| Crystal | Space group | Case | Functional | Remark | Volume per atom [Å³ per atom] | experiment |
|---|---|---|---|---|---|---|
| tetragonal intermetallic ZrNi6In | P4/mmm | - | r²SCAN | - | 12.7 | - |
| tetragonal La5YGe4 (lanthanum yttrium germanide) | I-4 | - | r²SCAN | - | 29.8 | - |
| trigonal intermetallic Pt7Ni2 | P-31m | under 5 GPa pressure | MEAM (force field) | - | 14.0 | - |
| tetragonal intermetallic NbFeRu2 | P4/mmm | - | r²SCAN | - | 14.6 | - |
| tetragonal B2CFe2Y | I4/mmm | - | r²SCAN | - | 11.4 | - |
| trigonal Mo2Ge (molybdenum germanide) | P-31m | - | r²SCAN | doubtful: it relaxed to a cell whose proportions differ from the given one's by over 8% | 18.6 | - |
| monoclinic HgPaI6 (mercury protactinium iodide) | C2/m | - | r2SCAN+rVV10 | - | 41.4 | - |
| orthorhombic TaMo3S8 (tantalum molybdenum sulfide) | Imm2 | - | r2SCAN+rVV10 | - | 18.4 | - |
| orthorhombic Zn2SnO4 (zinc tin oxide) | Cmmm | - | GGA-PBEsol | - | 11.8 | - |
| rhombohedral MgZnS2 (magnesium zinc sulfide) | R3m | NSP calculation | r²SCAN | - | 21.1 | - |
| orthorhombic intermetallic MnFeCo3Ni3 | Cccm | under biaxial strain of -2% in the (001) plane | GGA-PBEsol | - | 10.4 | - |
| tetragonal Nb2C (niobium carbide) | P4_2/mnm | - | r²SCAN | - | 14.3 | - |
| tetragonal intermetallic TiCoZn | P4mm | - | r²SCAN | - | 13.5 | - |
| monoclinic Hf3CuSi3 (hafnium copper silicide) | C2/m | - | r²SCAN | - | 16.1 | - |
| TlBrCl4 | C2/c | - | r2SCAN+rVV10 | - | 32.6 | - |
| Ba2Pd3CuGa4 | P-4m2 | - | r²SCAN | - | 21.1 | - |
| tetragonal Rb2UO4 (rubidium uranium oxide) | I4/mmm | - | r²SCAN | - | 19.0 | - |
| orthorhombic HfV3C4 (hafnium vanadium carbide) | Pmm2 | - | GGA-PBEsol | - | 12.1 | - |
| Rb2LiIrBr6 | P-3m1 | -1.2% biaxial strain in the (11-20) plane | HSE | - | 31.1 | - |
| tetragonal O6Sb2W | P4_2/mnm | - | r²SCAN | - | 15.0 | O6Sb2W (P-1): volume 14.04 Å³/atom (295 K, diffraction) |
| trigonal CsLiZrF6 (cesium lithium zirconium fluoride) | P312 | - | SCAN+rVV10 | - | 18.0 | - |
| monoclinic PtS4Se2Ti2 | Cm | - | r2SCAN+D3(BJ) | - | 20.0 | - |
| NH4N5 | Pcca | - | r2SCAN+rVV10 | - | 9.0 | - |
| triclinic C36H30Te6 | P-1 | - | HSE06+D3 | - | 12.6 | - |
| trigonal Cr2Se3 (chromium selenide) | P-31c | under biaxial strain of +3% in the (0001) plane | PET-OMat-S (machine-learned potential) | - | 21.3 | unstrained Cr2Se3 (R-3): volume 19.49 Å³/atom (diffraction) |
| tetragonal intermetallic Ti6Nb4CoPd | I4/mmm | under biaxial strain of +1% in the (110) plane | MACE-MPA-0 (machine-learned potential) | - | 16.6 | - |
| hexagonal intermetallic TiFeSn | P6_3/mmc | - | GGA-PBEsol | - | 15.1 | TiFeSn (F-43m): volume 21.14 Å³/atom (diffraction) |
| orthorhombic intermetallic NbPd2 | Immm | under 6 GPa pressure | HSE | - | 15.0 | - |
| orthorhombic Ta3W2C5 (tantalum tungsten carbide) | Immm | - | GGA-PBEsol | - | 10.6 | - |
| orthorhombic GeMgPdSnSr | C222_1 | - | r²SCAN | - | 23.0 | - |
| RbIn2ClBr2 | I4/mmm | - | GGA-PBEsol | - | 34.6 | - |
| NbRuSn | F-43m | - | r²SCAN | - | 19.8 | - |